Simulation summary

r²SCAN run on LaₓSc₁₋ₓVO₄ (x = 0.75) (No. 141), random substitutional alloy finished: mixing enthalpy = 23.4 meV/atom, regular solution parameter Ω = 0.747 eV per shared site, density = 4.45 g/cm³, departure of the cell volume from Vegard's law (positive if larger) = 0.3 %
r²SCAN run on In₂Ra₃O₅Cl₂ (No. 139), at 300 K finished: 3rd-order/2nd-order force ratio in percent for thermal displacements with classical statistics = 18, % of heat-carrying phonon scattering from 4ph processes = 13, wave-like tunneling share of κL in percent = 10
r²SCAN run on Sn₂IrSc (No. 63) finished: interband ε2 at 3 eV = 17, interband ε2 at 5 eV = 11
SCAN run on Ge2Te5 (C2/m), +1.8% shear strain between [100] and [010] finished: calculated minimum direct band gap = 0.364 eV
r²SCAN run on FeMnCuS₄ (100) surface (No. 91), terminated by 2 S over 2 Fe and, on the other side, terminated by Cu₂MnFeS₄ over 2 S and 2 Mn finished: averaged surface energy E_surf = 0.71 J/m2, mean direction-averaged surface stress (tensile positive) = 0.5 N/m
r²SCAN run on Ni₁₂O₁₃ (No. 148) finished: magnetic moment per atom = 0.00 μ_B/atom
r²SCAN run on ZnRu₅Sc₂B₂ (No. 127) finished: resistivity × MFP, worst axis = 23.0 ×10⁻¹⁶ Ω m²
r²SCAN run on β-tellurium trioxide finished: calculated max. energy gap near EF = 1.957 eV, calculated highest occupied to lowest unoccupied eigenvalue gap = 1.957 eV; vs lab value: band gap 3.25 eV (VF3-type rhombohedral (phase I, beta-TeO3), powder)
r²SCAN run on Os₂CeB₂ (001) surface (No. 70), terminated by Os over CeB₂ finished: direction-averaged surface stress (tensile positive) = 0.8 N/m
r²SCAN run on Mg10Si3O14F4 (Pnnm) finished: specific isochoric heat capacity cv at T = 298 K = 0.856 J g⁻¹ K⁻¹
HSE06 run on Pt3ZnGa2 (P4/mmm) finished: frequency of the lowest Γ-point optical mode (negative values denote imaginary frequencies) = 29.22 cm⁻¹
r2SCAN+rVV10 with HSE06 band edges run on C₁₃H₁₁ClCuN₃ (No. 36), O substitutional on Cl (O_Cl), in equilibrium with the phases into which the crystal would decompose (remark: further charges may be stable) finished: ΔHf (EF = E_VBM + Eg/2) = 0.88 eV
r²SCAN run on ordered Mg₀.₅Zn₀.₅O (No. 141) finished: frequency of the lowest Γ-point optical mode (negative values denote imaginary frequencies) = 164.8 cm⁻¹
r2SCAN+D3(BJ) run on Ti₂ZrSSe₅ (No. 156) finished: frequency of the lowest Γ-point optical mode (negative values denote imaginary frequencies) = 24.00 cm⁻¹
PBEsol run on Ga₄Eu (No. 139) finished: average volume per atom = 19.6 A^3/atom; vs lab value: volume 20.94 Å³/atom (diffraction)
r²SCAN run on VInZn₂O₆ (No. 15) finished: 3d orbital population per V atom (occupied states) = 2.9, centroid of the occupied V 3d PDOS (E_VBM = 0) = -3.75 eV, 2p orbital population per O atom (occupied states) = 5.0, centroid of the occupied O 2p PDOS (E_VBM = 0) = -2.65 eV